Calculated properties

According to DFT-PBE, anti-K2NiF4-type Ba4As2O has an E_f of -1.5 eV per atom.

At the DFT (LDA) level, Mg8SiGe3 (Pm-3m) shows a Hill shear modulus of 45.00 GPa, a Young's modulus (Voigt–Reuss–Hill average) of 107.0 GPa, a maximum phonon frequency at Γ (simulation cell) of 330.9 cm⁻¹, a ΔH_mix relative to Mg2Si (Fm-3m) and Mg2Ge (Fm-3m) of -0.004 meV atom⁻¹, a Poisson's ratio (Voigt–Reuss–Hill average) of 0.189 and a polycrystalline P-wave velocity of 6.325 km s⁻¹.

At the PET-OMat-S (machine-learned potential) level, Li2CuSb (F-43m) (uniaxial strain ε = -1% along [111]) shows a directionally averaged lattice thermal conductivity κL at room temperature of 2.792 W/(m K), an in-plane (⊥ c) lattice thermal conductivity at room temperature of 2.697 W/(m K), a c-axis lattice thermal conductivity at room temperature of 2.982 W/(m K) and a κl,avg (300 K, no isotope scattering) of 2.810 W/(m K).

At the linear response in PBEsol level, Sc3SnC (Pm-3m) shows an electron-phonon coupling strength of 0.17.

At the hybrid DFT (HSE06) level, KAuRe2O8 (I-4) shows a calculated E_gap of 2.8 eV.

According to r²SCAN+U, MnFe4O8 (C2/m) has a magnetic moment of 0.2 Bohr magnetons per atom.

According to DFT-PBE, a two-dimensional crystal of InSbTe3 (biaxial in-plane strain ε = -1.5%) (remark: doubtful) has a CBM depth below vacuum of 4.5 eV.

At the DFT-PBE level, ordered In0.25Ga0.75As (Amm2) (remark: without LO-TO splitting) shows a top zone-centre optical mode of 240 cm⁻¹.

According to r²SCAN+rVV10, TaBS4 (I222) has an E_f of -0.6 eV per atom.

At the PBEsol+DMFT at 600 K with a fixed double counting level, Ti5Sn3 (P63/mcm) shows a relative DMFT spectral weight of the magnetic ions at the poorer gap edge (taken as 0 for no gap or a gap set by a wide band) of 0.0 %.

At the PET-OMAD-S (machine-learned potential) level, BAlN2 (P3m1) shows a directionally averaged lattice thermal conductivity κL at room temperature of 31.42 W/(m K), an in-plane (⊥ c) lattice thermal conductivity at room temperature of 27.15 W/(m K), a c-axis lattice thermal conductivity at room temperature of 39.96 W/(m K) and a κl,avg (300 K, no isotope scattering) of 31.74 W/(m K).

At the PBEsol level, Si: silicon with 2 Cu and 1 H added, and 1 Si removed, in charge state +1, structure e26fcb shows a relative energy (starting structure = 0) of -0.23 eV.

According to DFT-PBE, TcMnAl2 (Fm-3m) has an E_f of -0.3 eV per atom.

At the DFT-PBEsol level, cadmium diarsenide (I4122) shows a lowest zone-center optical phonon frequency (negative if imaginary) of 49.82 cm⁻¹, a directionally averaged lattice thermal conductivity κL at room temperature of 3.056 W/(m K), an in-plane (⊥ c) lattice thermal conductivity at room temperature of 2.228 W/(m K), a c-axis lattice thermal conductivity at room temperature of 4.712 W/(m K) and a κl,avg (300 K, no isotope scattering) of 3.074 W/(m K).

At the DFT (r2SCAN) level, Ba2ZrPoO6 (R-3) shows an E_f of -2.8 eV per atom.

According to DD-r²SCANH with spin-orbit coupling, Mg2Ga2O5 (C2/m) has a calculated E_gap of 5.5 eV.

At the DFT-PBEsol level, Ge2Sb2Se2TeS2 (Cm) (remark: doubtful: it includes the strain energy of another functional's geometry) shows a ΔH_mix relative to Ge2Sb2Se2Te3 (Cm) and Ge2Sb2Se2S3 (Cm) of 17.72 meV atom⁻¹.

According to DFT-PBEsol, Heusler ScPd2Al (Fm-3m) (remark: without LO-TO splitting) has a top zone-centre optical mode of 271 cm⁻¹.

According to DFT (r2SCAN), a neutral O vacancy defect in Ca2GaPaO6 (P21/c) (at the O-rich extreme) has a formation energy E_f of 6.0 eV.

At the DFT (r2SCAN) level, Nb4Co5Sb5 (I-4) shows a mean atomic volume of 18 Å³/atom.

According to PET-OMat-S (machine-learned potential), CoRuAl2 (P4/mmm) (1 + 1 superlattice) has a Hill shear modulus of 102.1 GPa, a Young's modulus (Voigt–Reuss–Hill average) of 257.6 GPa, a Poisson's ratio (Voigt–Reuss–Hill average) of 0.262, a polycrystalline P-wave velocity of 6.715 km s⁻¹, a transverse sound velocity vt of the polycrystalline aggregate of 3.813 km s⁻¹ and an elastic-constant Debye temperature TD of 541.6 K.

At the r²SCAN+rVV10 level, KI3Cl2 (C2) (remark: without LO-TO splitting) shows a top zone-centre optical mode of 247 cm⁻¹.

At the r²SCAN+U level, Fe2VO3F3 (P1) shows an E_f of -2.3 eV per atom.

At the r²SCAN+rVV10 level, LiPbCl3 (R3c) shows a ρ of 4.50 g/cm3, an energy above the convex hull of competing phases of 36 meV atom⁻¹ and an E_coh per atom of 3.42 eV per atom.

At the DFT-PBEsol level, delta-titanium dihydride (Fm-3m) shows a ρ of 3.953 g/cm3, an average distance from each atom to its closest neighbor of 1.895 angstrom, an a-axis length of 4.376 angstrom and an average of the 8 shortest interatomic distances from the Ti site of 1.895 angstrom. In experiments on it, the density is 3.752 g/cm³ (fcc) and a = 4.454 Å (CaF2 type).

According to DFT-PBEsol, cubic rubidium hexabromotellurate(IV) has a ρ of 4.202 g/cm3, an average distance from each atom to its closest neighbor of 2.943 angstrom, an a-axis length of 10.71 angstrom and an average of the 6 shortest interatomic distances from the Te site of 2.702 angstrom. In experiments on it, a = 10.713 Å (X-ray diffraction).

At the a calculation of effective masses (r²SCAN on HSE06's structure, without spin-orbit coupling) level, NaGeN (P63mc) shows a r2SCAN-calculated average mh* of 1.18 mₑ, a DOS effective mass of electrons mde of 0.27 mₑ, a minimum directional electron effective mass of 0.22 mₑ, an effective electron mass mn* in the direction of largest mass of 0.32 mₑ, a splitting between the lowest and next conduction bands at the conduction band minimum of 1.64 eV and a hole DOS mass of 6.30 mₑ.

According to PET-OMAD-S+D3(BJ) (machine-learned potential), a two-dimensional crystal of HfSn2S6 (C2/m) (2 ML) has a cleaving energy of 0.5 J m-2.

At the DFT (r2SCAN) level, PbHf(BO3)2 (R-3) shows a ρ of 6.80 g/cm3, an energy above the convex hull of competing phases of -4 meV atom⁻¹ and an E_coh per atom of 6.59 eV per atom.

At the r²SCAN+rVV10 level, KNaLuF5 (C2221) shows an energy above the convex hull of competing phases of 29 meV atom⁻¹.

According to DFT-PBEsol, a two-dimensional crystal of W2MoS3Se3 (biaxial in-plane strain ε = +3%) has an electron band mass of 0.36 mₑ.

According to DFT (r2SCAN), Fe2NiIrAl (I4mm) has an E_f of -0.4 eV per atom.